Computed values

Within DFT (LDA), cubic zinc monosulfide (remark: without LO-TO splitting) is found to have a top zone-centre optical mode of 295 1/cm. Experimentally, it has a highest zone-centre phonon of 278 cm⁻¹ (at 16 K, by Raman scattering). Within r2SCAN+rVV10, rhombohedral AgBr3Pb in R3c, #161 (remark: without LO-TO splitting) is found to have a top zone-centre optical mode of 145 1/cm.